Computed values

r2SCAN with HSE06's shift gives a-Ge–Sb–Te–Se (47 at.% Ge, 6 at.% Sb, 20 at.% Te and 27 at.% Se) (remark: a learned potential made the glass) a real part of the refractive index at 1550 nm of 4.330.

r2SCAN+U gives Ag3MnF7 in Cm a hull distance of 55 meV atom⁻¹ and a crystal density of 5.58 g/cm³.

DFT (r2SCAN) predicts that ZrCrB2 in Amm2 has a perceptual lightness L* of 79, an a* (CIELAB colour) of -1, a colour coordinate b* of 7 and a CIE 1976 a,b chroma of 7.

r2SCAN+rVV10 gives tetragonal ThNBr in P4/nmm, #129 (at 300 K) a phonon thermal conductivity in the a direction inside one 100 nm grain of 8.6 W/mK, an intragrain lattice thermal conductivity along b for a grain size of 100 nm of 8.6 W/mK and a c-axis lattice thermal conductivity of a single 100 nm grain of 1.2 W/mK.

DFT (r2SCAN) gives AcIrAsO in P4/nmm an avg. Bader charge (Ac) of 2.12 e, an avg. Bader charge (Ir) of -0.48 e, an avg. Bader charge (As) of -0.21 e and an avg. Bader charge (O) of -1.44 e.

r2SCAN+rVV10 gives monoclinic Ag₂HgSiTe₂Se₂ (1 0 0) in C2, #5 a surface ionization potential (IP) of 4.99 eV.

DFT (PBEsol) predicts that orthorhombic Ti₆Cd₂Cu in Fmmm, #69 has a V/N of 16.7 Å^3/atom.

SevenNet-l3i5+D3(BJ) (machine-learned potential) predicts that trigonal Na₆OTe₂ in P3̄m1, #164 has a ΔEf of -1.10 eV per atom.

hybrid DFT (HSE06) predicts that the (110) surface of BeSnSb2 in I-42d (ending in Sb over BeSn, from the bulk band edges) has a surface electron affinity of 4.24 eV.

r2SCAN with spin–orbit coupling gives Rb3NaAg2As2 in Pm a valence-band spin splitting of 3 meV, a valence-band spin-splitting coefficient α of 0.07 eV Å, a SOC-induced conduction-band spin splitting of 0.00 meV and a conduction-band spin-splitting constant α of 0.19 eV Å.

DFT (r2SCAN) predicts that tetragonal TaVWCrAgAl in P4/nmm, #129 has a crystal density of 10.91 g/cm³, a signed distance to the hull of all other phases (positive above) of 179 meV atom⁻¹, a cohesion energy of 5.08 eV per atom and a DOS at EF of 0.67 per eV per atom.

HSE06 with spin–orbit coupling predicts that electrons in the conduction band of cubic Lu₂Ta₂O₇ in Fd3̄m, #227 has a S (300 K, doping 1e+18 cm⁻³) of 40 μV/K, a S (300 K, doping 1e+19 cm⁻³) of 33 μV/K, a S (300 K, doping 1e+20 cm⁻³) of -52 μV/K and a S (300 K, doping 1e+21 cm⁻³) of -58 μV/K.

r2SCAN with spin–orbit coupling gives holes in NaMgBO3 in C2/c a maximum PF/τ at 300 K of 12 ×10¹⁰ W/(m K² s), a maximum PF/τ at 600 K of 32 ×10¹⁰ W/(m K² s) and a maximum PF/τ at 900 K of 47 ×10¹⁰ W/(m K² s).

DFT (r2SCAN) gives tetragonal SrAg₂Si₂ in I4/mmm, #139 a smallest silicon–silicon separation d_min of 2.33 Å, a nearest-neighbour Ag–Si distance of 2.64 Å and a nearest-neighbour Sr–Si distance of 3.31 Å.

DFT (r2SCAN) predicts that monoclinic La₂Ru₂Ga₂B in C2/m, #12 has a bulk modulus B0 of 78 GPa.

DFT (r2SCAN) gives the (11-21) surface of V2AlB6 in P6/mmm a work function of 4.73 eV.

r2SCAN shifted to the HSE06 gap gives monoclinic MnSn₃S₆ in P2₁/m, #11 a refractive index (589 nm, 19° from c) of 3.00, a refractive index at 589 nm in a direction 32° from the b axis of 3.17 and a n (λ = 589 nm, E at 27° to a) of 3.56.

PET-OMat-S (machine-learned potential) gives La2FeHgO6 in R-3 (R-3 order with 57% unlike pairs) a V/N of 14.1 Å^3/atom.

r2SCAN+rVV10 with HSE06 band edges gives Tb substituting for Bi (Tb_Bi) in rhombohedral BiInSe₃ in R3m, #160 (in the growth that favours it most) a ΔHf (EF = E_VBM + Eg/2) of 0.37 eV.

r2SCAN+D3(BJ) predicts that a 2D sheet of monoclinic Bi₂SSeI₂ in Pm, #6 (3 layers) has a cleavage energy Ecl of 0.22 J m-2.

r2SCANh predicts that monazite-(Nd) (NdPO₄) has an orientation-averaged shear modulus G of 63.6 GPa, a tensile modulus (isotropic) of 164 GPa, a Poisson's ratio of a randomly oriented polycrystal of 0.288, a stiffness matrix element C11 of 276 GPa, a stiffness matrix element C12 of 73.8 GPa and a stiffness matrix element C13 of 77.4 GPa. Measurements on NdPO4 (P21/c) find a shear modulus of 63 GPa (polycrystal) and a Young's modulus of 157 GPa (polycrystal).

DFT (r2SCAN) gives triclinic Mo₂Rh₉Ir in P1̄, #2 a 4d-projected electron count per Mo site in the occupied bands of 5.0, a DOS-weighted average of E − EF over occupied Mo 4d states of -3.25 eV, a 4d-projected electron count per Rh site in the occupied bands of 8.2, a DOS-weighted average of E − EF over occupied Rh 4d states of -3.08 eV, a 5d-projected electron count per Ir site in the occupied bands of 7.8 and a DOS-weighted average of E − EF over occupied Ir 5d states of -3.65 eV.

DFT (r2SCAN) predicts that rhombohedral BaSrCa₂Ag₄ in R3̄m, #166 has an electric field gradient Vzz at Ba of 1.01 ×10²¹ V/m², an EFG asymmetry parameter η at the Ba site of 0.00, a Ba quadrupolar coupling constant CQ (absolute value) of 5.77 MHz, a highest NQR transition frequency for Ba of 2.89 MHz, an electric field gradient Vzz at Sr of -0.54 ×10²¹ V/m² and an EFG asymmetry parameter η at the Sr site of 0.00.

r2SCAN with HSE06 band edges predicts that interstitial H in AgCoO2 in P63/mmc (remark: further charges may be stable) has a zero-phonon line for hole capture in charge state 0 of 2.08 eV, an E_rel (h⁺ capture at q = 0) of 0.50 eV, a peak emission energy Eem for hole capture at charge 0 (if radiative) of 1.58 eV and a photoluminescence linewidth at 300 K for recombination of a valence-band hole with the defect in charge state 0 of 0.38 eV.